DFT results

We ran PBEsol on Ga5AlN6 [Pmm2] and found that its lowest optical-branch frequency at the BZ center (negative for an imaginary mode) is 105.3 cm⁻¹, its mean high-frequency relative permittivity is 5.705 and its polarization-averaged long-wavelength refractive index is 2.388. We ran r2SCAN+rVV10 on I41/amd TiO2(112) on P-4m2 InGaP2(112) [zincblende (110)] and found that its work of separation is 0.52 J/m2, its smallest cross-interface atomic separation is 1.65 Å and its interface dipole is 0.78 eV. When trigonal Ti3SnCGe3 [P3m1] is calculated with SCAN (remark: doubtful: it includes the strain energy of another functional's geometry), the formation energy per atom is 0.37 eV atom⁻¹. We ran r2SCAN on La2Co3Sn [R-3m] and found that its mean imaginary part of the interband dielectric function from 800 to 2500 nm is 36. When the Hf5Te4 (100)/rhombohedral Ga2O3 (01-12) interface is calculated with r2SCAN+rVV10, the smallest cross-interface atomic separation is 2.05 Å and the interface dipole is -0.238 eV. We ran HSE06+D3 on rhombohedral InBi3Se6 [R3m] and found that its magnetization M is 0.00 μB/atom. We ran r2SCAN on Na3SbS4 [I-43m] and found that its average electron effective mass is 1.00 m₀. When a (11-20)-oriented rhombohedral Sr3NaSbO6 surface [R-3c] (terminated by 2 Sr, with 2 O beneath, from the bulk band edges) is calculated with r2SCAN, the surface IP is 4.11 eV. When monoclinic Ru2Eu5O12 [C2/m] is calculated with r2SCAN, the electron mass 9° off the [101] direction is 19 m₀ and the effective electron mass in the b direction is 29 m₀. When monoclinic CuRh2Ir2 [Cm] (at p = 20 GPa) is calculated with r2SCAN+SOC, the cell volume per atom is 12.8 Å^3/atom. When La2Sc4Ge3O2 [I4/mmm] is calculated with r2SCAN (remark: metallic, and in good metals electrons carry most of the heat), the B/G ratio is 1.47, the longitudinal wave velocity is 5.69 km/s, the transverse elastic wave velocity v_t is 3.40 km/s, the Debye sound velocity v_D is 3.76 km/s, the Debye temperature θ_D is 412 K and the κ_L,min is 0.94 W m-1 K-1. When tetragonal ErPS4 [I41/acd] is calculated with r2SCAN, the average electron effective mass is 1.60 m₀. When rhombohedral IrRh3Sr2 [R-3m] is calculated with r2SCAN, the electric field gradient (EFG) V_zz at strontium nuclei is 1.01 ×10²¹ V/m², the EFG asymmetry (Sr) is 0.00, the Sr quadrupolar coupling magnitude is 7.43 MHz, the highest-frequency Sr NQR line is 1.24 MHz, the electric field gradient (EFG) V_zz at rhodium nuclei is -4.04 ×10²¹ V/m² and the EFG asymmetry (Rh) is 0.26. When orthorhombic NiMn3P2 [Pmc21] is calculated with r2SCAN, the Mn 3d orbital occupancy per atom is 5.7, the occupied Mn 3d band centre relative to E_F is -3.10 eV, the Ni 3d orbital occupancy per atom is 8.9, the occupied Ni 3d band centre relative to E_F is -2.58 eV, the P 3p orbital occupancy per atom is 4.1 and the occupied P 3p band centre relative to E_F is -5.16 eV. We ran MEAM (force field) on Mn [P63/mmc] (at 10 GPa) and found that its cell volume per atom is 11.7 Å^3/atom. Experiment gives Mn (I-43m) at ambient pressure a volume of 12.20 Å³/atom (diffraction). We ran r2SCAN+U+rVV10 on monoclinic VAg2Cl6 [P21/c] and found that its Curie temperature is 24 K, its T_ord (mean field) is 30 K, its paramagnetic Curie–Weiss temperature is 30 K, its magnon bandwidth is 21 meV, its spin wave stiffness D is 107 meV Å² and its exchange constant A is 0.22 pJ/m.